Calculated properties

monoclinic Hf3K2S3Se3 (Cm, monoclinic) by r2SCAN+rVV10 -> enthalpy of formation -1.67 eV per atom
CaVAsO6 (Cm) by GGA-PBEsol -> enthalpy of formation -2.20 eV per atom
orthorhombic PdTh (Cmcm, orthorhombic) by r²SCAN -> enthalpy of formation -0.76 eV per atom
cubic FeNi4Zr (F-43m, cubic) by r²SCAN -> enthalpy of formation -0.26 eV per atom
Cs2Mn4F13 (P1) by GGA-PBE -> enthalpy of formation -2.54 eV per atom
cubic Br6Cs2Se (Fm-3m, cubic) by r2SCAN+rVV10 -> enthalpy of formation -1.11 eV per atom
trigonal Ba2Ir (P-3m1, trigonal) by GGA-PBE -> enthalpy of formation -0.10 eV per atom
rhombohedral KN3 (R-3m, rhombohedral) by r²SCAN -> enthalpy of formation -0.13 eV per atom; vs experiment: KN3 (I4/mcm): formation enthalpy -0.33 kcal/mol, or -0.00358 eV/atom
monoclinic Cr2F6Tl (C2, monoclinic) by r2SCAN+U -> enthalpy of formation -2.65 eV per atom
hexagonal Pt3Y (P6_3/mmc, hexagonal) by r²SCAN -> enthalpy of formation -1.03 eV per atom; vs experiment: Pt3Y (Pm-3m): formation enthalpy -348 kJ/mol (by direct synthesis calorimetry)
POCl3 (Pnma) by r2SCAN+D4 -> enthalpy of formation -1.25 eV per atom; vs experiment: POCl3 (phase not stated): formation enthalpy -628.9 kJ/mol (298 K)
B2 RhSc (Pm-3m, cubic) by r²SCAN -> enthalpy of formation -1.07 eV per atom; vs experiment: formation enthalpy -0.979 eV/atom
tetragonal GaN3Sc2 (I4/mmm, tetragonal) by GGA-PBEsol -> enthalpy of formation -1.41 eV per atom
AsCl2PSn2, sheet by r2SCAN+SOC -> enthalpy of formation -0.45 eV per atom
cubic I2V (Fd-3m, cubic) by r2SCAN+U+rVV10 -> enthalpy of formation -0.77 eV per atom; vs experiment: I2V (CdI2 type, P-3m1): formation enthalpy -63 kcal/mol (298 K)
Eu2TeF2 (I4/mmm) by r²SCAN -> enthalpy of formation -3.24 eV per atom
rhombohedral Cd3Gd2Pt15 (R-3m, rhombohedral) by r²SCAN -> enthalpy of formation -0.52 eV per atom
KO3Br (R3m) by SevenNet-0 (machine-learned potential) -> enthalpy of formation -0.71 eV per atom; vs experiment: formation enthalpy -360.2 kJ/mol (298 K)
tetragonal BrLiRb2Te (P4/nmm, tetragonal) by r²SCAN -> enthalpy of formation -1.53 eV per atom
monoclinic CaCo2O4 (P2_1/m, monoclinic) by r2SCAN+U -> enthalpy of formation -1.88 eV per atom
Hf2Li (I4/mmm) by RPBE -> enthalpy of formation 0.15 eV per atom
rhombohedral La2SnTe (R-3m, rhombohedral) by GGA-PBE -> enthalpy of formation -1.20 eV per atom
orthorhombic CdCsNa3Te3 (Pmm2, orthorhombic) by HSEsol -> enthalpy of formation -0.92 eV per atom
hexagonal B4BeMo (P-6m2, hexagonal) by r²SCAN -> enthalpy of formation -0.18 eV per atom
trigonal As2CdO6 (P-31m, trigonal) by r2SCAN+rVV10 -> enthalpy of formation -1.47 eV per atom
hexagonal ordered Ba0.5Sr0.5O (P-6m2, hexagonal) by HSEsol -> enthalpy of formation -2.69 eV per atom
cubic Ag3Pt (Pm-3m, cubic) by GGA-PBEsol -> enthalpy of formation 0.01 eV per atom
orthorhombic BiPbPt (Fmmm, orthorhombic) by r2SCAN+rVV10 -> enthalpy of formation -0.14 eV per atom
CsLiTl2Cl6 (P3m1) by rev-vdW-DF2 -> enthalpy of formation -1.42 eV per atom
Na2WTcO6 (P2/c) by r2SCAN+U -> enthalpy of formation -2.12 eV per atom
rhombohedral AgNaS4Y2 (R-3m, rhombohedral) by r²SCAN -> enthalpy of formation -1.84 eV per atom
Ba2EuO3 (Cmcm) by r2SCAN+rVV10 -> enthalpy of formation -2.87 eV per atom